{"compound": "Mn3Co5O16", "space_group": "Cm", "method": "r2SCAN+U", "K0 [GPa]": 156}
{"compound": "Ge3Se2S", "space_group": "P-1", "method": "rVV10", "remark": "doubtful: it relaxed to a cell whose proportions differ from the given one's by over 8%", "K0 [GPa]": 31}
{"compound": "CaSiP2", "space_group": "P41212", "method": "DFT-r2SCAN", "K0 [GPa]": 65}
{"compound": "GaLaBaO4", "space_group": "P212121", "method": "DFT-r2SCAN", "K0 [GPa]": 107}
{"compound": "NaCl-type MgSe", "method": "r2SCAN+rVV10", "K0 [GPa]": 68, "measured": "bulk modulus = 62.8 GPa (powder, energy-dispersive X-ray diffraction under pressure)"}
{"compound": "In2Ba3Si2", "space_group": "Immm", "method": "DFT-r2SCAN", "K0 [GPa]": 36}
{"compound": "Nb8K3O21", "space_group": "P63/mcm", "method": "DFT-r2SCAN", "K0 [GPa]": 118}
{"compound": "ludwigite-type Ni5HfO10B2", "method": "r2SCAN+U", "K0 [GPa]": 168}
{"compound": "BaIn2Te4", "space_group": "P4/nbm", "method": "r2SCAN+rVV10", "K0 [GPa]": 24}
{"compound": "In2Ti6Si2O(PO4)12", "space_group": "R-3", "method": "DFT-r2SCAN", "K0 [GPa]": 79}
{"compound": "TiHfN", "space_group": "P3m1", "method": "DFT-r2SCAN", "K0 [GPa]": 174}
{"compound": "ThCe2Ca3N6", "space_group": "C2/m", "method": "DFT-r2SCAN", "K0 [GPa]": 130}
{"compound": "MoTa2SeS5", "space_group": "Cm", "method": "r2SCAN+rVV10", "K0 [GPa]": 53}
{"compound": "SnRh3B", "space_group": "I4/mcm", "method": "DFT-r2SCAN", "K0 [GPa]": 216}
{"compound": "KDy(SO4)2·H2O", "space_group": "P21/c", "method": "DFT-r2SCAN", "K0 [GPa]": 42}
{"compound": "Ga6As5N", "space_group": "P31m", "method": "SOGGA", "K0 [GPa]": 82}